formula  space group  system  theory  remark  volume [Å3/atom]  measured
Sr6Ag3Al2Sn  C2  -  rMS-RPBEl  doubtful: it relaxed to a cell whose proportions differ from the given one's by over 8%  34.6  -
ZnVO3  Pnma  -  r2SCAN+U  -  9.6  -
Zn6Hg2S6TeSe  Imm2  (001)-plane biaxial strain: -0.8%  GGA-PBEsol  -  22.0  -
TiCu2Al  P63/mmc  (0001)-plane biaxial strain: +1.5%  r²SCAN  -  14.2  unstrained TiCu2Al (Fm-3m): volume = 13.66 Å³/atom (diffraction)
K2IBr  R-3m  -  r2SCAN+rVV10  -  38.8  -
PtIn2GeO6  R3  ε_[0001] = +2.4%, uniaxial  vdW-DF2  -  14.0  -
InTlSe2  R3m  -  AM05  -  27.0  InTlSe2 (I4/mcm): volume = 27.77 Å³/atom (diffraction)
In3Al3Sb2As4  P3m1  at 1 GPa  HSE  -  27.3  -
NbMo2Pt  P4/mmm  -  PET-MAD-S 1.6 (machine-learned potential)  -  16.0  -
zinc silicon arsenide  R3m  pressurized to 1.5 GPa  PET-OMat-S (machine-learned potential)  -  22.1  -
HfGaSb  P4/nmm  -  OFR2  -  20.7  -
In2Bi2Se5  P-3m1  (0001)-plane biaxial strain: -3%  r2SCAN+D3(BJ)  -  26.4  -
Ru3Ir7  C2/m  -  r²SCAN  -  14.0  -
zinc-blende BeS  F-43m  -  AM05  -  14.2  -
MoPt2  Immm  ε_[010] = -2%, uniaxial  HSEsol+SOC  -  14.5  unstrained MoPt2 (Immm): volume = 15.06 Å³/atom (diffraction)
V4WRu  Cmmm  -1% biaxial strain in the (001) plane  HSE  -  13.2  -
europium hexaboride  Pm-3m  -  r²SCAN  -  10.2  volume = 10.51 Å³/atom (diffraction)
RbNa2AgO2  Pnnm  -  SevenNet-l3i5 (machine-learned potential)  -  20.0  -
C15H12N2O6  P-1  -  r2SCAN+rVV10  -  9.2  -
2H-barium manganite  P63/mmc  -  HSE  -  13.6  volume = 13.54 Å³/atom (diffraction)
Bi4Te5S  Cm  -  rev-vdW-DF2  -  33.5  -
Ti4GeN2  Cmcm  ε_[100] = +1.5%, uniaxial  r²SCAN  -  12.4  -
orthorhombic CaMoO3  -  -  r2SCAN+U  -  12.0  volume = 11.84 Å³/atom (diffraction)
RbCsO  F-43m  -  SevenNet-0 (machine-learned potential)  -  29.9  -